DFT results

- fluorite-type Ga$_2$Au: DFT-r2SCAN room-temperature resistivity 10 μΩ-cm [observed: resistivity = 12.9 μΩ cm (293 K, quoted from Jan and Pearson)]